With r2SCAN meta-GGA, we obtain for Pr3Mg2Au3Pb (Amm2) an E_form of -0.76 eV per atom.

With r2SCAN meta-GGA, we obtain for ZnMoO4 (P-1) a density of 4.34 g/cm3, an E_compound − E_competing phases of -24 meV/atom and an E_coh per atom of 5.06 eV per atom. Experiment gives it a density of 4.34 g/cm³.

Calculations on K2Pb3P (R-3m) with r2SCAN meta-GGA (remark: doubtful: the cell and its end members may not have kept one structure) yield a ΔE_mix vs. Fd-3m KPb₂ and Fd-3m KP₂ of -45.81 meV/atom.

Calculations on KPb2SbTe4 (C2/m) with r²SCANh yield a total magnetic moment per atom of 0.00 μB per atom.

Calculations on alpha-zirconium (P6₃/mmc) with DFT (PBE) yield a volume of 23.4 Å³/atom. When it is measured, the volume is 23.28 Å³/atom (diffraction).

With DFT (PBE), we obtain for Cs2Lu4Rh11 (P-3m1) a theoretical band gap of 0.00 eV.

With PET-OMat-S (machine-learned potential), we obtain for TiMoN₂ (P6₃/mmc) a lowest optical-branch frequency at the BZ center (negative for an imaginary mode) of 121.1 cm-1.

Calculations on Ba₂PN₃ (Cmcm) with r2SCAN meta-GGA yield a total magnetic moment per atom of 0.00 μB per atom.

Calculations on Rb₂LiAsS₄ (I-42m) with HSE06 hybrid DFT yield a theoretical direct band gap of 3.37 eV.

Calculations on a Si-on-N substitution (Si_N) (site 2 of 6) in In₂AlN₃ (Cm) (dopant: Si, 16.7%) with DFT (PBE) yield a theoretical energy gap between occupied and unoccupied states of 0.000 eV.

Calculations on SnP₂O₄F₅ (P4/nnc) with r²SCAN+rVV10 yield a density of 3.02 g/cm3, an E_compound − E_competing phases of 35 meV/atom and an E_coh per atom of 4.72 eV per atom.

Calculations on Pd3HgTlPb (P-6m2) with phonons alone in r²SCAN, at 300 K yield a r2SCAN electron mean free path at 300 K of 8.2 nm.